Simulation summary

- argutite (GeO₂), at 6 GPa: PBE volume 9.5 Å³ per atom [measured: GeO2 (P42/mnm) at ambient pressure: volume = 9.26 Å³/atom (diffraction)]
- KSbAs in #12: r²SCAN+rVV10 crystal density 4.03 g/cm3, decomposition energy (negative if stable) 8 meV per atom, atomisation energy per atom 2.68 eV per atom
- NbSiC₂ in #156: r²SCAN (remark: without LO-TO splitting) top zone-centre optical mode 725 1/cm
- HoTa4C5 in I4/m: PBE (remark: 4f moments left out) net magnetic moment μ 0.00 μ_B/atom
- CeFe3Rh12 in P4/mmm: r²SCAN volume 14.2 Å³ per atom
- VCu₃TeS₃ in #160: r²SCAN volume 20.8 Å³ per atom
- orthorhombic TiY₂O₅: HSE06, of the electrons alone, at long wavelengths birefringence 0.025, optical index n 1.957
- TlLi₃F₆ in #165: HSE06 theoretical E_g 5.56 eV